| Crystal | Space group | System | Theory | Remark | Cell volume per atom [Å^3/atom] | experiment |
|---|---|---|---|---|---|---|
| anti-La2O3-type Mg3Sb2 | - | - | DFT-HSE06 | - | 26 | volume 26.18 Å³/atom (diffraction) |
| HgRb2GeSe4 | I-42m | biaxially strained by -0.5% in the (100) plane | DFT-PBEsol | - | 29 | - |
| CuSbS | Pmn21 | - | DFT-r2SCAN | - | 20 | - |
| InNaS2 | R-3m | - | DFT-HSE06 | - | 21 | volume 20.76 Å³/atom (diffraction) |
| TiSnPb2O6 | Fm-3m | - | DFT-PBEsol | - | 13 | - |
| C4H4TlI3N2 | P-1 | at 4 GPa | PET-OMat-S+D3(BJ) (machine-learned potential) | - | 16 | - |
| dhcp palladium | P63/mmc | - | GFN1-xTB (tight binding) | - | 16 | Pd (Fm-3m): volume 14.75 Å³/atom (diffraction) |
| NpPaCa2O8 | P2/m | - | DFT-r2SCAN | - | 13 | - |
| VTiTaN3 | P3 | - | DFT-PBEsol | - | 10 | - |
| SrCaAuGa | Amm2 | - | DFT-r2SCAN | - | 28 | - |
| Cu2Te3 | C2/m | - | r²SCAN+rVV10 | - | 23 | - |
| Ge4Se3Te | Pm | under uniaxial strain of -0.8% in the [010] direction | rev-vdW-DF2 | - | 25 | - |
| Al3OsSc3Si2 | P-62m | - | DFT-r2SCAN | - | 17 | - |
| Ni2MgTe3 | P6322 | - | HISS | - | 20 | - |
| Ni9Si2Sb | P4/mmm | - | DFT-r2SCAN | - | 11 | - |
| nitrogen(IV) oxide (NO2) | C2221 | - | rev-vdW-DF2 | - | 13 | NO2 (P21/c): volume 13.54 Å³/atom (228 K, diffraction) |
| Cs2Li2GeO4 | P-1 | - | DFT-r2SCAN | - | 17 | volume 16.72 Å³/atom (diffraction) |
| monoclinic sodium hexafluoroscandate | - | - | DFT-r2SCAN | - | 13 | volume 13.20 Å³/atom (diffraction) |
| BaNdMn2O5 | P4/mmm | - | DFT-r2SCAN | - | 13 | - |
| Pt2LaSi | R-3m | - | vdW-DF2 | - | 22 | - |
| CdBa2O2I2 | C2/m | - | r²SCAN+rVV10 | - | 28 | - |
| GeAt4O12 | P-1 | - | DFT-r2SCAN | - | 15 | - |
| Al3BAs3P | Cm | - | DFT-PBEsol | - | 20 | - |
| Au2MoMg | P4/mmm | - | DFT (LDA) | - | 16 | - |
| Fe3GaCd2 | P4/mmm | - | DFT (LDA) | doubtful: it relaxed to a cell whose proportions differ from the given one's by over 8% | 13 | - |
| Ba3CaTe4 | P2/c | - | r²SCAN+rVV10 | - | 40 | - |
| AlZnPSe | R3m | - | DFT-r2SCAN | - | 21 | - |
| thorium oxide telluride (ThOTe) | P4/nmm | - | DFT-PBE | - | 22 | volume 21.47 Å³/atom (diffraction) |
| Ga2CrTe4 | P-3m1 | - | rVV10 | - | 31 | - |
| AcK2RbI6 | R3 | - | r²SCAN+rVV10 | - | 51 | - |
| BiLaRb2Se4 | P2/m | - | DFT-r2SCAN | - | 33 | - |
| tetragonal barium metatitanate | P4mm | - | DFT-HSE06 | - | 13 | volume 12.86 Å³/atom (diffraction) |